{"compound": "Cd3SeTe2", "space_group": "I-4m2", "method": "DFT-HSE06", "computed energy gap [eV]": 1.4}
{"compound": "AgCuAl2Se4", "space_group": "Amm2", "method": "B3LYP", "computed energy gap [eV]": 2.2}
{"compound": "NiAg2Si", "space_group": "I4/mmm", "method": "PBEsol+DMFT", "computed energy gap [eV]": 0.0}
{"compound": "Na2Hg(CO3)2", "space_group": "R-3", "method": "DFT-HSE06", "computed energy gap [eV]": 3.4}
{"compound": "La4Ga3AlO12", "space_group": "P-1", "method": "DFT-HSE06", "computed energy gap [eV]": 5.8}
{"compound": "Li4CaAs2", "space_group": "R-3m", "method": "DFT-r2SCAN", "computed energy gap [eV]": 1.4}
{"compound": "Hg3CdSeTe3", "space_group": "Pmm2", "system": "using the Hg3ZnSeTe3 cell parameters", "method": "DFT-HSE06", "computed energy gap [eV]": 0.3}
{"compound": "In3AlGaP2As3", "space_group": "Pm", "system": "uniaxial strain ε = -0.8% along [001]", "method": "DFT-HSE06", "computed energy gap [eV]": 1.1}
{"compound": "C26H28O2S4", "space_group": "P-1", "method": "DFT-HSE06", "computed energy gap [eV]": 0.9}
{"compound": "La0.5Gd1.5O3", "space_group": "Ia-3", "system": "random alloy", "method": "DFT-HSE06", "computed energy gap [eV]": 5.1}
{"compound": "PuHfF6", "space_group": "Fm-3m", "method": "DFT-HSE06", "computed energy gap [eV]": 0.6}
{"compound": "SrMgSi2O6", "space_group": "C2/c", "method": "DFT-r2SCAN", "computed energy gap [eV]": 5.8}
{"compound": "Li2ZnSi", "space_group": "F-43m", "method": "GW (G0W0@HSE06)", "computed energy gap [eV]": 0.6}
{"compound": "PbSi6CGe6", "space_group": "Cm", "system": "+1% isotropic strain within the (001) plane", "method": "BEEF-vdW", "computed energy gap [eV]": 0.0}
{"compound": "LiCa4Ag3", "space_group": "Pmm2", "method": "DFT-r2SCAN", "computed energy gap [eV]": 0.0}
{"compound": "SrNiAuZn2", "space_group": "Cmcm", "method": "DFT-r2SCAN", "computed energy gap [eV]": 0.0}
{"compound": "Ti23MoN25Br12F11", "space_group": "Pmm2", "method": "DFT-HSE06", "computed energy gap [eV]": 1.3}
{"compound": "Ti2SnS4", "space_group": "C2/m", "method": "DFT-HSE06", "computed energy gap [eV]": 0.0}
{"compound": "BaPt2Cu2", "space_group": "I4/mmm", "method": "DFT (LDA)", "computed energy gap [eV]": 0.0}
{"compound": "Ti3Mo2Al", "space_group": "P4/mmm", "method": "DFT-HSE06", "computed energy gap [eV]": 0.0}
{"compound": "raspite (PbWO4)", "method": "DFT-HSE06", "computed energy gap [eV]": 3.9, "experiment": "optical gap = 3.75 eV (6 K, exciton band from reflectance with Kramers-Kronig analysis)"}
{"compound": "La2PtPd", "space_group": "R-3m", "system": "(11-20)-oriented surface, film 6.3 angstroms in thickness", "method": "DFT-PBEsol", "computed energy gap [eV]": 0.0}
{"compound": "Ir12Co2Ni", "space_group": "I4/m", "system": "+1.6% isotropic strain within the (001) plane", "method": "DFT-PBEsol", "computed energy gap [eV]": 0.0}
{"compound": "MgTiNb2", "space_group": "Pm", "method": "DFT-r2SCAN", "computed energy gap [eV]": 0.0}
{"compound": "CdGa3", "space_group": "Cmmm", "system": "uniaxial strain ε = +1% along [010]", "method": "BEEF-vdW", "computed energy gap [eV]": 0.0}
{"compound": "Cs3PO4", "space_group": "Pnma", "method": "DFT-HSE06", "computed energy gap [eV]": 5.2}
{"compound": "rock-salt EuS", "method": "B3LYP", "computed energy gap [eV]": 1.3, "experiment": "optical gap = 1.65 eV (rock salt, 4f-5d transition)"}
{"compound": "SnGeTe2", "space_group": "R3m", "method": "GW (G0W0@HSE06)", "computed energy gap [eV]": 0.4}
{"compound": "Ba2PtGa", "space_group": "R3m", "method": "r²SCAN+rVV10", "computed energy gap [eV]": 0.0}
{"compound": "U2CoIr3", "space_group": "P63/mmc", "method": "DFT-r2SCAN", "computed energy gap [eV]": 0.0}
{"compound": "Sr2BeO3", "space_group": "C2/c", "method": "DFT-r2SCAN", "computed energy gap [eV]": 4.3}
{"compound": "CoSn2", "space_group": "I4/mcm", "method": "optB88-vdW", "computed energy gap [eV]": 0.0}